Computed values

| compound | symmetry | system | theory | remark | cell volume per atom [Å3/atom] | experiment |
|---|---|---|---|---|---|---|
| Tl3Fe2Cl8 | P-1 | - | r²SCAN+U+rVV10 | - | 28.4 | - |
| LaAu2Ge3 | I4/mmm | - | r2SCAN | - | 21.1 | - |
| C$_{10}$H$_{17}$Cl$_5$ORuS$_2$ | P$\bar{1}$ | - | r²SCAN+rVV10 | - | 11.6 | - |
| LaYMo$_2$B$_2$N$_2$ | P4mm | - | LDA | - | 13.3 | - |
| plutonium | Fddd | +2.4% biaxial strain in the (010) plane | HISS | doubtful: it relaxed to a cell whose proportions differ from the given one's by over 8% | 17.7 | unstrained Pu (P21/m): volume = 20.04 Å³/atom (diffraction) |
| HfCu2Ga2 | I4/mmm | - | r2SCAN | - | 15.1 | - |
| BaCa4Ag2 | P21/m | - | r2SCAN | - | 35.8 | - |
| NaSr$_2$LaSe$_4$ | P2/m | - | PBEsol | - | 28.6 | - |